First-principles data

r2SCAN+U predicts that monoclinic FeO(OH) [#8] has a net spin moment of 0.25 μB/atom.
r2SCAN gives tetragonal La2H5 [#123] a mass per unit volume of 5.30 g/cm³, an E_hull (compound itself excluded from the hull) of 6 meV atom⁻¹, a cohesive energy (E_coh) of 3.50 eV atom⁻¹ and a N(E_F) of 0.19 per eV per atom.
r2SCAN gives TlFeS2 [C2/m] a mass per unit volume of 5.49 g/cm³, an E_hull (compound itself excluded from the hull) of -47 meV atom⁻¹ and a cohesive energy (E_coh) of 3.74 eV atom⁻¹. Measurements on TlFeS2 (raguinite) find a density of 6.4 g/cm³ (measured specific gravity).
HSE06@PBE predicts that β-SiC has a calculated band gap of 2.27 eV. Experiment gives it a band gap of 2.39 eV (3C, 298 K).
PBEsol predicts that CrB-type NbB (uniaxial strain ε = -1% along [010]) has a lowest q = 0 optical phonon frequency ν_opt (minus sign if imaginary) of 231.9 1/cm, an EPC constant λ of 0.224 and a mean free path of electrons at room temperature of 17.70 nm.
r2SCAN with independent particles and HSE06's gap, where absorption reaches 1 per μm predicts that tetragonal LuAgF4 [#140] (gap: HSE06, wavelength: 589, thickness: 500) (remark: by direct transitions alone, 1.25 eV above the indirect gap) has an optical absorption edge taken at α = 1 μm⁻¹ of 5.46 eV.
r2SCAN predicts that tetragonal Cs2Sr2BiAs [#99] has an optical dielectric constant calculated with r2SCAN of 5.79.
HSE06 predicts that hexagonal Na2O2 [#189] has a calculated minimum direct band gap of 4.43 eV, a mass per unit volume of 2.63 g/cm³ and an E_hull (compound itself excluded from the hull) of -74 meV atom⁻¹. When it is measured, the density is 2.55 g/cm³ (293 K).
r2SCAN predicts that hexagonal BaBeSi [#194] has an elastic shear modulus of 37 GPa and a Young's modulus of 88 GPa.
PBEsol gives tetragonal Sb2AlP3 [#119] a V/N of 24.8 Å^3/atom.
PBE predicts that LaMgNi [Pnma] has a net spin moment of 0.00 μB/atom.
PBE predicts that a 2D sheet of MoTe2 has a valence band maximum below the vacuum level of 4.80 eV.
r2SCAN gives cubic Cr6PtSi [#200] a V/N of 13.6 Å^3/atom.
HSE06+D3(BJ) predicts that the (100) surface of Rb2SnO2 [P212121] (5.9 Å film) has a CBM depth below vacuum of 0.73 eV.
HSE06 gives rhombohedral TlAsSe2 [#166] a calculated band gap of 0.43 eV.
r2SCAN+rVV10 gives hexagonal AgPt2S3 [#186] a formation enthalpy of -0.40 eV atom⁻¹.
r2SCAN gives rhombohedral CsLuTe2 [#166] a net spin moment of 0.00 μB/atom.
r2SCAN predicts that orthorhombic AgNO3 [#62] has a V/N of 12.9 Å^3/atom. Experimentally, AgNO3 (Pbca) has a volume of 12.97 Å³/atom (diffraction).
HSE06 predicts that tetragonal Pr2Ti2O5S2 [#139] (remark: 4f levels left out) has a calculated minimum direct band gap of 2.05 eV.
r2SCAN predicts that M'-YTaO4 [P2/c] (no spin) has a formation enthalpy of -3.56 eV atom⁻¹. In experiments on YTaO4 (M' monoclinic, P2/c), the formation enthalpy is -2067 kJ/mol, or -3.571 eV/atom (powder, 298 K, oxide melt solution calorimetry with literature oxide enthalpies).
PET-OMAD-S (machine-learned potential) predicts that orthorhombic Rb6Te2Se [#71] has a bulk modulus B of 13 GPa.
r2SCAN+U predicts that monoclinic Li5Ni2Fe2O10 [#5] has a mass per unit volume of 4.27 g/cm³.
PW91 predicts that chalcopyrite MgSiAs2 [I-42d] has a calculated minimum vertical band gap of 1.334 eV. Experimentally, it has an optical gap of 1.83 eV (at an unstated temperature).
r2SCAN+rVV10 gives orthorhombic RbKBe2O3 [#62] a bulk modulus B of 56 GPa.
PBEsol+DMFT at 600 K predicts that Co3OF4 [Imm2] (double counting: following, kelvin: 600) has a DMFT magnetic-ion character of the band-edge states (lesser of the two edge values, 0 if there is no gap or a broad band defines it) of 0.0 % and a DMFT average long-lived local moment per Co atom of 2.9 μB.
PBEsol predicts that monoclinic Li2BaCaH6 [#8] has a V/N of 10.9 Å^3/atom.
r2SCAN with independent particles and HSE06's gap, at 589 nm gives orthorhombic KBr2F [#26] (gap: HSE06, wavelength: 589, thickness: 500) a refractive index at 589 nm (for photon energies below the direct gap) of 1.85 and an optical birefringence at λ = 589 nm (provided ħω is below the direct bandgap) of 0.476.
r2SCAN+rVV10 gives tetragonal Cs2CuO2 [#135] a mass per unit volume of 5.32 g/cm³, an E_hull (compound itself excluded from the hull) of 155 meV atom⁻¹ and a cohesive energy (E_coh) of 3.34 eV atom⁻¹.
r2SCAN predicts that hexagonal Ca6La6O3(BO3)7F3 [#174] has a formation enthalpy of -3.37 eV atom⁻¹.
r2SCAN gives CoZn [Fd-3m] a V/N of 12.2 Å^3/atom.
r2SCAN gives monoclinic Li5GdAg4 [#12] a mass per unit volume of 5.72 g/cm³, an E_hull (compound itself excluded from the hull) of 30 meV atom⁻¹, a cohesive energy (E_coh) of 2.48 eV atom⁻¹ and a N(E_F) of 0.38 per eV per atom.
PBE predicts that orthorhombic La4O3N2 [#63] has a mass per unit volume of 6.51 g/cm³, an E_hull (compound itself excluded from the hull) of 64 meV atom⁻¹ and a cohesive energy (E_coh) of 6.50 eV atom⁻¹.